With r²SCAN, we obtain for Gd4AuBi3 (Pm-3m, cubic) a crystal density of 9.63 g/cm^3, a formation energy with respect to competing phases of 115 meV per atom, a cohesive energy of the solid of 4.22 eV per atom and a density of states at the Fermi energy of 0.27 per eV per atom.
With r²SCAN, we obtain for Co2NiSi (F-43m, cubic) a magnetic moment of 0.89 μ_B/atom.
Calculations on BaHg3 (Pm-3m) with GGA-PBEsol yield a lowest ω_opt(Γ) (< 0 if imaginary) of 15.81 cm^-1.
With r²SCAN, we obtain for RhSbSe (P213, cubic) a formation enthalpy of -0.64 eV per atom.
With GGA-PBEsol, we obtain for rock-salt strontium monotelluride (Fm-3m, cubic) (biaxial ε∥ = +3.6%, (111) plane) a bulk modulus K of 30 GPa. When unstrained SrTe (Fm-3m) is measured, the bulk modulus is 40 GPa.
Calculations on a sheet of Bi2TeSe2 (C2/m) (2 layers) with PBE+D3(BJ) yield an energy of cleavage of 0.42 J/m².
Calculations on strontium hydroxide fluoride (Sr(OH)F) (P63mc, hexagonal) with r2SCAN+rVV10 yield a crystal density of 3.96 g/cm^3, a formation energy with respect to competing phases of 62 meV per atom and a cohesive energy of the solid of 4.81 eV per atom.
With GGA-PBE, we obtain for InGaN2 (P3m1) (-1% biaxial strain in the (0001) plane) a calculated minimum direct band gap of 0.203 eV. Experiment gives In0.5Ga0.5N (alloy, wurtzite, P63mc) a band gap of 1.75 eV (film, 295 K, optical absorption).
Calculations on Ce2Y3Sb3 (P4/mmm) with GGA-PBE yield a mean atomic volume of 28.5 A^3/atom.
With r2SCAN+rVV10, we obtain for Ta2Co3Si (P63/mmc, hexagonal) a maximum on-site magnetic moment of 0.08 μB, a μ0M of 0.06 T, a magnitude of the spin polarization at the Fermi level of 12 % and an energy change from FM to the most stable non-FM ordering of 0.0 meV per magnetic atom.
Calculations on ordered Mg0.25Cd0.75S0.5Se0.5 (Amm2, orthorhombic) with r²SCAN yield a harmonic average of the effective mass of holes over crystal directions of 0.371 mₑ.
Calculations on rhombohedral double perovskite Sr2CrOsO6 (transition: Curie) with r2SCAN+rVV10 fit to orders, Monte Carlo yield a TC from Jij fitted to energies of spin configurations of 634 K. Experiment gives Sr2CrOsO6 (R-3) a Curie temperature of 725 K.
With HSE06@PBE, we obtain for rock-salt magnesium sulphide (Fm-3m, cubic) (under uniaxial strain of +2% in the [001] direction) a calculated minimum direct band gap of 4.785 eV.
With r2SCAN+rVV10, we obtain for Ba2HgCd2Bi3 (Cmcm, orthorhombic) a crystal density of 8.41 g/cm^3, a formation energy with respect to competing phases of 52 meV per atom, a cohesive energy of the solid of 2.53 eV per atom and a density of states at the Fermi energy of 0.28 per eV per atom.
Calculations on NaCuHfSe3 (Cmcm) with DD-r2SCANH with spin-orbit coupling yield a calculated energy gap of 1.14 eV. In the lab, NaCuHfSe3 (P21/m) shows a band gap of 1.3 eV (powder, diffuse reflectance).
Calculations on ordered In0.2Ga0.8P0.2Sb0.8 (Cm, monoclinic) with GGA-PBEsol (remark: doubtful) yield a shear modulus (VRH average) of 30.58 GPa, a Young's modulus E in the Hill approximation of 77.05 GPa, a νH of 0.260, a Vickers hardness (empirical model) of 4.617 GPa, a vL (polycrystal) of 4.161 km/s and a S-wave velocity of the polycrystalline material of 2.370 km/s.
Calculations on Sr2Pd2Cd (Immm, orthorhombic) with PBEsol with the coupling to phonons yield a Sommerfeld constant γ of 6.56 mJ/(mol K²).
With GGA-PBE, we obtain for zinc-blende cadmium(II) telluride a mean atomic volume of 36.5 A^3/atom. Experimentally, CdTe (F-43m) has a volume of 34.01 Å³/atom (diffraction).
With r²SCAN, we obtain for BaPd2Ga2 (I4/mmm, tetragonal) a calculated energy gap of 0.00 eV.
Calculations on AgNbMoO6 (P-421m, tetragonal) with BEEF-vdW yield a mean atomic volume of 13.4 A^3/atom.
Calculations on wurtzite zinc(II) oxide (under uniaxial strain of -2% in the [0001] direction) with GGA-PBEsol yield an a-axis length of 3.260 angstrom, a c-axis lattice parameter of 5.121 angstrom, a crystal density of 5.736 g/cm^3, a mean nearest-neighbor separation of 1.970 angstrom, a minimum distance from Zn to its nearest neighbors of 1.970 angstrom and a longest center-to-vertex distance in the Zn coordination polyhedron of 1.978 angstrom. Measurements on unstrained ZnO (P63mc) find a = 3.25, c = 5.204 Å (bulk). Measurements on unstrained ZnO (hexagonal, P63mc) find a density of 5606 kg/m³ (293 K).
With r2SCAN+rVV10, for the best-conducting or the mean polarisation, we obtain for KInC4 (P6/mmm, hexagonal) a first plasmon energy Ep (best-conducting or mean polarisation) of 1.86 eV.
With r2SCAN+rVV10, we obtain for zirconium(I) chloride (ZrCl) (P4/nmm, tetragonal) a mean atomic volume of 23.8 A^3/atom. Experimentally, ZrCl (R-3m) has a volume of 22.37 Å³/atom (diffraction).
With r²SCAN, we obtain for Ba5PdZn4 (P-1, triclinic) a crystal density of 5.09 g/cm^3, a cohesive energy of the solid of 2.28 eV per atom and a density of states at the Fermi energy of 0.80 per eV per atom.
Calculations on Pt2InBi (P-6m2) with r²SCAN yield an e-ph-limited resistivity at 300 K, minimised over current direction of 9.34 uOhm cm, a ρ_max/ρ_min over crystal directions of 2.56, a Ziman resistivity ρe-ph at T = 77 K (r²SCAN) of 2.48 uOhm cm, a phonon-limited temperature coefficient of resistivity α (r2SCAN, 300 K) of 0.34 % per K, a r2SCAN Drude scattering time τ at 300 K of 10.6 fs and a r2SCAN plasma frequency of 6.29 eV.
Calculations on AlB2-type magnesium diboride with r²SCAN yield a spectral width of the hyperbolic region of 0.00 eV, a chroma C* of 20, a CIELAB L* of 78, an a* of 6, a CIE b* of 19 and a smallest principal value of ħω_p of 6.74 eV.
With r²SCAN, we obtain for Hf2SnC MAX phase (P63/mmc) a magnetic moment of 0.00 μ_B/atom.
Calculations on NaDyTi2O6 (P21/m, monoclinic) with r2SCAN, of the electrons alone, at long wavelengths yield a refractive index of 2.352 and a linear birefringence of 0.018.
With r²SCAN, we obtain for Ti3IrC2 (P63/mmc, hexagonal) a solar-weighted absorptance of a planar surface of 42 %, a quasi-static Q_LSPR (−ε1/ε2) at 633 nm of 0.24, an optical reflectance for 633 nm light of 61 %, a visible light transmittance of a film 10 nm thick of 24 %, a difference in %R between polarizations (λ = 633 nm) of 5 points and a second-largest principal plasma energy ħω_p as a fraction of the largest of 1.
Calculations on beta-cobalt monoaluminide with GGA-PBE yield a mean atomic volume of 11.6 A^3/atom.
Calculations on PbGe5Te6 (P3m1, trigonal) with r2SCAN+rVV10, at 0 K, by one route yield a spontaneous polarization of 61.9 μC/cm2.
With GGA-PBEsol, we obtain for TlScS2 (P63/mmc, hexagonal) a low-frequency dielectric constant of 27.8.